Formula	Space group	System	lab value	Method	Remark	Result
SnW(PO4)2	#12	-	-	r²SCAN+U	-	mean W spin moment together with the spin it induces in its surroundings 2 μB
β-Mn3Al9Si	-	XPS Si 2p signal, reference: silicon, in space group 227	-	r²SCAN	-	binding energy EB (EF = 0) 99.28 eV; shift in binding energy 0.49 eV; core-level binding energy shift due to initial-state effects 0.65 eV; screening correction to the initial-state core-level shift -0.17 eV
potassium trithioantimonate(III)	#198	-	-	HSE	-	computed minimum vertical gap between the valence and conduction bands 3.65 eV
β-magnesium silver antimonide	-	-	MgAgSb (I-4c2): band gap 0.16 eV (estimate from experiment)	HISS	-	computed E_gap 0.00 eV
TiNbMoZn	#99	-	-	GGA-PBEsol	-	average volume per atom 15.6 Å³/atom
LiBS2O8	Pc	(001) surface, ending in half a plane of O over half a plane of O and S, from the bulk band edges	-	r²SCAN	-	surface ionisation energy 9.88 eV
Hg3PF6	#162	-	-	r²SCAN	-	average atomic basin volume of mercury from Bader analysis 24.2 Å³; average atomic basin volume of phosphorus from Bader analysis 2.2 Å³; average atomic basin volume of fluorine from Bader analysis 14.4 Å³
dolomite-type barium titanium borate	-	V_B	-	HSE	The perfect crystal gains by a distortion that a defect or a carrier set off in another calculation, so it is probably unstable at 0 K, and these numbers are for the undistorted form	charge-state transition level (2+/+) referenced to the VBM 1.19 eV; charge-state transition level (2+/+) under the CBM 3.04 eV; charge-state transition level (+/0) referenced to the VBM 1.99 eV; charge-state transition level (+/0) under the CBM 2.24 eV